Simulation summary

r²SCAN+rVV10, averaged at 300 K gives SiS2-type BeI₂ an avg. mh* of 1.96 mₑ.
r2SCAN gives Y2Pt2In (P4/mbm) a V/N of 22 Å³/atom.
Measurements on unstrained GeO2 (rutile structure, P42/mnm) find a C11 of 337.2 GPa (298 K), a C12 of 188.2 GPa (298 K) and a C13 of 187.4 GPa (298 K). Measurements on unstrained GeO2 (tetragonal, P42/mnm) find a shear modulus of 150 GPa (isotropic average) and a Young's modulus of 378 GPa. PBEsol predicts that rutile GeO2 (P42/mnm) (-0.75% biaxial strain in the (001) plane) has a G_VRH of 133.8 GPa, an E_VRH of 339.2 GPa, an elastic constant C11 of 308.9 GPa, an elastic constant C12 of 193.8 GPa and an elastic constant C13 of 176.6 GPa.
Experimentally, Zr3Sn (Pm-3n) has a volume of 22.31 Å³/atom (diffraction). r2SCAN gives A15 Zr3Sn (Pm-3n) a V/N of 22 Å³/atom.
PBEsol+DMFT at 600 K, paramagnetic predicts that CdI2-type TiCl₂ (P3̄m1) (double counting: following, kelvin: 600) has an energy gap from paramagnetic DMFT of 0.8 eV, a maximum single-axis long-lived local moment of the paramagnetic phase from DMFT of 1.9 Bohr magnetons and a largest instantaneous local magnetic moment along one axis from DMFT of 2.07 Bohr magnetons.
optB86b-vdW gives KTlF4 (I41/amd) a V/N of 15 Å³/atom.
r2SCAN predicts that LiNiAs (R3̄m) has a solar absorptance of a flat surface of 44 %, a plasmonic figure of merit −ε′/ε″ at 633 nm of 0.46, a reflectivity R(λ = 633 nm) of 56 %, a daylight transmittance at a film thickness of 10 nm of 42 %, an absolute reflectance anisotropy between polarizations at 633 nm of 32 points and a mean imaginary relative permittivity ε″ due to interband transitions in the 800–2500 nm range of 19.6.
strained cells' stresses (r²SCAN) gives InTiTaO6 (Pc) a P-wave modulus (AMSET input) of 300 GPa.
r²SCAN+rVV10 gives ThP₂ (P2₁/m) a decomposition energy (negative if stable) of 8 meV per atom and a DOS(EF) of 0.09 per eV per atom.
Experimentally, La2O3 (P-3m1) at ambient pressure has a highest zone-centre phonon of 408 cm⁻¹ (single crystal, Raman spectroscopy). PBEsol gives hexagonal La₂O₃ (P3̄m1) (at 5 GPa) (remark: without LO-TO splitting) a top zone-centre optical mode of 453 cm^-1.
r²SCAN+rVV10 gives tetragonal ZrOS (P4/nmm) a magnetic moment per atom of 0.0 μB/atom.
r2SCAN gives Y₂O₂Se (I4/mmm) a theoretical band gap of 2.6 eV.